DFT results

TaNi4CuZn4 (space group R-3m) / DFT (r2SCAN) / bulk modulus B_0: 172 GPa
Sb2O(SO4)(TeO3) (space group P-1), holes / r2SCAN+SOC / S (600 K, doping 1e+18 cm⁻³): 683 μV K⁻¹ / S (600 K, doping 1e+19 cm⁻³): 485 μV K⁻¹ / S (600 K, doping 1e+20 cm⁻³): 290 μV K⁻¹ / S (600 K, doping 1e+21 cm⁻³): 119 μV K⁻¹
Y2RuPtC (space group P4/mmm) / DFT (r2SCAN) / partial DOS of Y 4d states at E_F per eV and Y atom: 0.31 / partial DOS of Ru 4d states at E_F per eV and Ru atom: 0.63 / partial DOS of Pt 5d states at E_F per eV and Pt atom: 0.35 / partial DOS of C 2p states at E_F per eV and C atom: 0.24
TaRuRh2 (space group P4/mmm) / DFT (r2SCAN) / bare conduction-electron plasma energy E_p: 6.23 eV / smallest principal value of unscreened ħω_p: 5.96 eV / position of the lowest plasmon resonance: 10.14 eV / solar energy absorption of an opaque layer: 37 % / VLT (10 nm film): 11 % / width of the hyperbolic frequency range: 0.00 eV
NbMoB4 (space group P6/mmm), 1 + 1 superlattice / HSEsol / computed bandgap: 0.0 eV
Zr2Fe2Ni5 (space group C2/m) / DFT (r2SCAN) (remark: metallic, and in good metals electrons carry most of the heat) / ratio of bulk modulus to shear modulus: 2.60 / longitudinal elastic wave velocity (v_l): 5.67 km s⁻¹ / transverse speed of sound: 2.86 km s⁻¹ / average sound velocity: 3.20 km s⁻¹ / T_Debye: 404 K / κ_ph,min: 1.1 W/(m·K)
Ba6PtRu2O12Cl2 (space group P-3m1) / r2SCAN+SOC / μ_orb of Pt (spins ∥ a): -0.006 μ_B
La5In2Si (space group Pbam) / DFT (r2SCAN) (remark: metallic, and in good metals electrons carry most of the heat) / ratio of bulk modulus to shear modulus: 1.98 / longitudinal elastic wave velocity (v_l): 3.42 km s⁻¹ / transverse speed of sound: 1.88 km s⁻¹ / average sound velocity: 2.10 km s⁻¹ / T_Debye: 198 K / κ_ph,min: 0.40 W/(m·K)
Yb-123 (Ba2YbCu3O7) / DFT (r2SCAN) / Ba 5p electron count per atom (filled states): 5.9 / occupied Ba 5p band center relative to the Fermi level: -10.89 eV / Yb 5d electron count per atom (filled states): 1.2 / occupied Yb 5d band center relative to the Fermi level: -3.95 eV / Yb 4f electron count per atom (filled states): 13.1 / occupied Yb 4f band center relative to the Fermi level: -1.80 eV
D03 Fe3Al, (3 1 1)-oriented surface / DFT (r2SCAN) / WF: 4.0 eV
BiO2 (space group C2/c), +2% biaxial strain in the (001) plane / DFT-LDA / computed minimum direct band gap: 1.021 eV [lab value: unstrained BiO2 (C2/c): optical gap 2.0 eV (at an unstated temperature)]
Y3NbO7 (space group P-1) / GW (G₀W₀@r2SCAN) / computed smallest direct gap: 5.06 eV / Z factor at the valence band edge: 0.77 / QP weight at the CBM: 0.79 / computed E_g (with SOC): 4.99 eV / computed minimum direct band gap with spin-orbit coupling: 5.05 eV
Hf3NbGa2 (space group Cmmm) / DFT (r2SCAN) / interband imaginary permittivity ε″ at 0.5 eV: 37 / interband imaginary permittivity ε″ at 0.75 eV: 34 / interband imaginary permittivity ε″ at 1 eV: 45 / interband imaginary permittivity ε″ at 1.25 eV: 34 / interband imaginary permittivity ε″ at 1.5 eV: 25 / interband imaginary permittivity ε″ at 2 eV: 22
Al2MoO6 (space group P4_2/mnm) / r2SCAN+U / computed bandgap: 1.5 eV
ZnTiF6 (space group Fm-3m) / RPA@r2SCAN / ΔH_f: -3.1 eV atom⁻¹
Sc2Ge5 (space group Pmmn) / DFT (r2SCAN) (remark: metallic, and in good metals electrons carry most of the heat) / ratio of bulk modulus to shear modulus: 1.44 / longitudinal elastic wave velocity (v_l): 5.32 km s⁻¹ / transverse speed of sound: 3.20 km s⁻¹ / average sound velocity: 3.54 km s⁻¹ / T_Debye: 399 K / κ_ph,min: 0.94 W/(m·K)
WAs2 (space group C2/m), +3% uniaxial strain along [010], other dimensions held / DFT (r2SCAN) / lowest zone-centre optic mode frequency (negative when imaginary): 117.6 1/cm
AgNiF3 (space group R-3) / r2SCAN+U / effective mass of conduction electrons within the a–b plane: 0.55 m_0 / electron effective mass along c: 0.49 m_0
HfPtSi (space group Pnma) / PET-OMAD-S (machine-learned potential) / cell volume per atom: 16 Å³ per atom [lab value: volume 15.91 Å³/atom (diffraction)]
CsSrDyCl6 (space group P312) / r2SCAN+rVV10 / effective mass of electrons: 4.30 m_0
CsSc3(SeO3)2F6 (space group P-3m1) / DFT (r2SCAN) / electric field gradient (EFG) V_zz at cesium nuclei: 4.44 ×10²¹ V/m² / asymmetry parameter of the electric field gradient at Cs: 0.00 / size of the Cs NMR quadrupolar coupling C_Q: 0.368 MHz / Cs NQR frequency ν_NQR (highest line): 0.079 MHz / electric field gradient (EFG) V_zz at selenium nuclei: -34.5 ×10²¹ V/m² / asymmetry parameter of the electric field gradient at Se: 0.00
Cd2Al2O5 (space group Ima2), (0 1 0)-oriented surface / DFT (r2SCAN) / γ_surf: 1.3 J/m^2
Fe2Zn2OSe3 (space group C222) / hybrid DFT (HSE06) / cell volume per atom: 20 Å³ per atom
ordered Mg0.5Zn0.5Se (space group Aem2) / PET-MAD-S 1.6 (machine-learned potential) / v_t (polycrystal): 2.328 km s⁻¹ / Debye temperature Θ_D from the average sound velocity: 267.1 K